Within DFT-HSE06, Y4Al4O11 [P1, No. 1] is found to have a theoretical direct gap E_g^dir of 3.01 eV.
CrMoN2 [Cm, No. 8] (constrained to the CrNbN2 lattice) was studied in PBEsol+DMFT, where its largest local d moment surviving at long times in the paramagnet equals 2.614 μB and its max. instantaneous d moment equals 2.961 μB.
Within DFT-r2SCAN, BaMg2Au3 [P6/mmm, No. 191] is found to have a bulk modulus K of 61 GPa.
Within DFT-r2SCAN, C-type Lu2Si2O7 is found to have a shear modulus of elasticity of 70.5 GPa, a Young's modulus of elasticity of 184 GPa, a Poisson's ratio of 0.31, a mass density of 6.24 g cm⁻³, a bulk modulus of elasticity of 157 GPa and a universal anisotropy index (5G_V/G_R + K_V/K_R − 6) of 1.1. As measured, it has a Young's modulus of 178 GPa and a density of 6.23 g/cm³ (thortveitite type, monoclinic).
K2MgHfS4 [P2/m, No. 10] was studied in DFT-r2SCAN, where its average QTAIM atomic volume of K equals 20.3 Å3, its average QTAIM atomic volume of Mg equals 5.9 Å3, its average QTAIM atomic volume of Hf equals 12.5 Å3 and its average QTAIM atomic volume of S equals 31.0 Å3.
Within r²SCAN+rVV10, an In6Se7(100) slab [P21/m, No. 11] (terminated by InSe over Se) is found to have an E_surf of 0.50 J m⁻².
Within DFT-HSE06, a Sb self-interstitial (Sb_{i}) in LaSbO4 [P21/c, No. 14] (remark: further charges may be stable) is found to have a charge-state transition level (5+/3+) referenced to the VBM of 1.84 eV, a charge-state transition level (5+/3+) under the CBM of 3.12 eV, a charge-state transition level (3+/+) referenced to the VBM of 3.67 eV and a charge-state transition level (3+/+) under the CBM of 1.29 eV.
Mg5VO6 [C2/m, No. 12] (T/K = 600) was studied in r²SCAN+U, where its third-order force as a percentage of the second-order force for classical thermal displacements equals 18 and its Γ_4ph as a percentage of Γ_total for heat-carrying phonons equals 13.